At the GLLB-SC level, BeZn2S3 in P3m1 shows a hole effective mass (harmonic mean over directions) of 0.477 m_e.
According to r2SCAN+rVV10, 3R-niobium disulfide has a volume of 19.7 Å3/atom.
According to r²SCAN, VCrBe4 in F-43m has a compression modulus of 130 GPa.
According to PET-OMat-S (machine-learned potential), Al5MoRhW in P4/mmm, #123 (remark: without LO-TO splitting) has a highest optical phonon frequency at Γ of 353 cm-1.
At the r2SCAN+rVV10 level, Cd3GaSb3 in P21, #4 shows a total magnetic moment per atom of 0.00 μ_B/atom.
According to r2SCAN+rVV10, BaSrMg2S4 in Cm has a hydrostatic piezoelectric strain constant of 3.4 pC/N, a highest piezoelectric charge constant in shear of 36.0 pC/N and a maximum thickness-shear electromechanical coupling coefficient k² of 6.9 %.
According to GFN1-xTB (tight binding), Al3As5GaIn in R3m, #160 (-0.75% biaxial strain in the (0001) plane) has an elastic strain energy of 0.959 meV atom⁻¹ and an average in-plane stress (tensile positive) of -0.897 GPa.
According to PBEsol, HfSnSe4 in P-4m2 (at 1 GPa) has a volume of 23.9 Å3/atom.
According to r²SCAN, fluorite CdF2 in Fm-3m has a conduction-band effective mass of 0.39 m_e. Experiment gives it an electron mass of 0.4 m_e.
According to PBEsol, rock-salt LaS in Fm-3m has an elastic stiffness constant C44 of 23.35 GPa, an isotropically averaged Drude plasma energy of 5.867 eV, a mean ρ0 × λ over crystal directions of 10.96 10⁻¹⁶ Ω m², a VRH Poisson's ratio of 0.292, a polycrystalline longitudinal elastic wave velocity vl of 5.051 km/s and an aggregate shear-wave velocity VS of 2.736 km/s.
According to PBE+D3(BJ), an isolated sheet of monoclinic gallium telluride in C2/m, #12 (2 layers) has a cleaving energy of 0.35 J/m^2.
According to GW (G0W0 from PBE), zincblende aluminum antimonide (at 2 GPa) has a theoretical minimum direct band gap of 2.586 eV. In experiments on AlSb (zincblende, F-43m) at ambient pressure, the smallest direct gap is 2.3 eV (0 K, at zone centre).
According to r²SCAN, AsBaIr in P213, #198 has a volume of 25.0 Å3/atom.
According to PBEsol, AlGaInP3 in Imm2, #44 has a hole effective mass (harmonic mean over directions) of 0.217 m_e.
According to r2SCAN+D3, SiH3I in P21/c has a volume of 19.3 Å3/atom. As measured, it has a volume of 19.59 Å³/atom (diffraction).
At the r²SCAN level, Ga2MgO8Si2 in Cmce, #64 shows a volume of 9.8 Å3/atom.
According to r²SCAN, SrCa2MgSn2 in Pmm2 has a theoretical density of 3.75 g cm⁻³, an energy above the lowest-energy combination of other phases of 53 meV atom⁻¹ and an energy of cohesion of 3.04 eV per atom.
According to r2SCAN+rVV10, O6Sb2Ti in P3, #143 has a total magnetic moment per atom of 0.00 μ_B/atom.
According to HSE06, ZnAlSbSe in Pmn21 has a theoretical direct band gap of 1.58 eV, a theoretical density of 4.64 g cm⁻³ and an energy above the lowest-energy combination of other phases of 18 meV atom⁻¹.
At the r2SCAN, of the electrons alone level, BrCl2ScY in C2/m, #12 shows a double refraction of 0.817 and an index of refraction (n) of 2.474.
According to r²SCAN, LaTcAsO in P4/nmm has a ΔEf of -1.98 eV per atom.
At the r²SCAN level, Y2Mo3Si4 in P21/c shows a theoretical density of 6.36 g cm⁻³, an energy above the lowest-energy combination of other phases of 7 meV atom⁻¹, an energy of cohesion of 5.55 eV per atom and a N(EF) of 0.32 per eV per atom.
According to PET-OMat-S (machine-learned potential), GeHfNi in F-43m, #216 (-1.2% biaxial strain in the (001) plane) has an elastic strain energy of 4.365 meV atom⁻¹ and an average in-plane stress (tensile positive) of -3.549 GPa.
At the GFN1-xTB (tight binding) level, C3Si in R3m, #160 (+1.5% biaxial strain in the (0001) plane, other dimensions held) shows a theoretical minimum direct band gap of 2.955 eV.